Within DFT (r2SCAN), BiB₃F₁₂ (P6₃/m, No. 176) is found to have a molar heat capacity at constant volume at 50 K of 78 J/(mol K), a molar heat capacity at constant volume at 100 K of 147 J/(mol K), a molar heat capacity at constant volume at 200 K of 227 J/(mol K), a molar heat capacity at constant volume at 298 K of 278 J/(mol K), a molar heat capacity at constant volume at 600 K of 352 J/(mol K) and a molar heat capacity at constant volume at 1000 K of 379 J/(mol K). In experiments on YAlO3 (Pnma), the heat capacity is 91.3 J/(mol K) (298 K, quoted from Aggarwal et al.). Within DFT (r2SCAN), YAlO3 (R-3c) is found to have a molar heat capacity at constant volume at 50 K of 11.5 J/(mol K), a molar heat capacity at constant volume at 100 K of 32.0 J/(mol K), a molar heat capacity at constant volume at 200 K of 68.0 J/(mol K), a molar heat capacity at constant volume at 298 K of 90.0 J/(mol K), a molar heat capacity at constant volume at 600 K of 113.5 J/(mol K) and a molar heat capacity at constant volume at 1000 K of 120.5 J/(mol K). Cu7Se2S2 (Cmmm) was studied in DFT (r2SCAN), where its E_hull equals 72 meV per atom, its E_coh equals 3.61 eV per atom, its density of states at the Fermi level equals 0.52 per eV per atom, its γ_band equals 13.5 mJ/(mol K²) and its ρ equals 6.33 g/cc. Ag₃Pr₂CsTe₅ (Cmcm, No. 63) was studied in r2SCAN+rVV10, where its 50 K vibrational entropy equals 113 J/(mol K), its 100 K vibrational entropy equals 255 J/(mol K), its 200 K vibrational entropy equals 431 J/(mol K), its 298 K vibrational entropy equals 538 J/(mol K), its 600 K vibrational entropy equals 727 J/(mol K) and its 1000 K vibrational entropy equals 867 J/(mol K). NbSnTe3Se (Pm) was studied in PBEsol+DMFT, where its electronic specific heat coefficient C_el/T equals 5.598 mJ/(mol K²). Cu3In (P63/mmc) was studied in DFT (r2SCAN), where its E_hull equals 21 meV per atom, its E_coh equals 3.53 eV per atom, its density of states at the Fermi level equals 0.32 per eV per atom, its γ_band equals 3.00 mJ/(mol K²) and its ρ equals 9.16 g/cc. Within DFT (r2SCAN), GaCo₅Ti₆ (Immm, No. 71) is found to have an E_hull of 32 meV per atom, an E_coh of 4.95 eV per atom, a density of states at the Fermi level of 0.71 per eV per atom, a γ_band of 20.2 mJ/(mol K²) and a ρ of 6.56 g/cc. Within DFT (r2SCAN), VPd8Zn2 (C2/m) is found to have an E_hull of 42 meV per atom, an E_coh of 4.01 eV per atom, a density of states at the Fermi level of 0.60 per eV per atom, a γ_band of 15.5 mJ/(mol K²) and a ρ of 10.73 g/cc. Ru₅Si₃ (Pbam, No. 55) was studied in DFT (r2SCAN), where its 50 K vibrational entropy equals 13.6 J/(mol K), its 100 K vibrational entropy equals 56.8 J/(mol K), its 200 K vibrational entropy equals 147.2 J/(mol K), its 298 K vibrational entropy equals 214.4 J/(mol K), its 600 K vibrational entropy equals 345.6 J/(mol K) and its 1000 K vibrational entropy equals 446.4 J/(mol K). Within PBEsol+DMFT, Ni6Zn2C (P4/mmm) is found to have an electronic specific heat coefficient C_el/T of 10.530 mJ/(mol K²). Within DFT (r2SCAN), Au₄YCa (Amm2, No. 38) is found to have an E_hull of 109 meV per atom, an E_coh of 4.05 eV per atom, a density of states at the Fermi level of 0.50 per eV per atom, a γ_band of 7.14 mJ/(mol K²), a ρ of 11.83 g/cc and a formation energy per atom including spin-orbit coupling of -0.725 eV per atom. HfPbO4 (Cmmm) was studied in DFT (r2SCAN), where its wavenumber of the lowest-lying optical phonon at the Brillouin zone centre (negative if imaginary) equals 97.01 cm-1, its average linear CTE at room temperature equals 3.243 ppm/K, its mean Gruneisen parameter ⟨γ⟩ (300 K) equals 0.714, its heat capacity at constant pressure (300 K) equals 118.38 J/(mol K) and its entropy at 298.15 K equals 131.28 J/(mol K). Within DFT (PBEsol), ordered Cd₀.₇₅Mg₀.₂₅Te (P4̄m2, No. 115) is found to have a wavenumber of the lowest-lying optical phonon at the Brillouin zone centre (negative if imaginary) of 33.98 cm-1, an average linear CTE at room temperature of 4.976 ppm/K, a mean Gruneisen parameter ⟨γ⟩ (300 K) of 0.507, a heat capacity at constant pressure (300 K) of 48.38 J/(mol K) and an entropy at 298.15 K of 90.62 J/(mol K). Within DFT (r2SCAN), Ir₆CrW (P4/mmm, No. 123) is found to have an E_hull of 2 meV per atom, an E_coh of 7.08 eV per atom, a density of states at the Fermi level of 0.55 per eV per atom, a γ_band of 10.32 mJ/(mol K²), a ρ of 20.32 g/cc and a formation energy per atom including spin-orbit coupling of -0.303 eV per atom. melt-quenched amorphous Hf₃₄P₁₃Zr₅₃ was studied in DFT (r2SCAN) (remark: a learned potential made the glass; some cells are partly ordered), where its vibrational entropy at 300 K equals 4.61 k_B per atom and its zero-point vibrational energy equals 26.9 meV per atom. Within DFT (r2SCAN), AlSc₆Si₂ (Immm, No. 71) is found to have an E_hull of 29 meV per atom, an E_coh of 4.70 eV per atom, a density of states at the Fermi level of 0.69 per eV per atom, a γ_band of 14.67 mJ/(mol K²) and a ρ of 3.14 g/cc.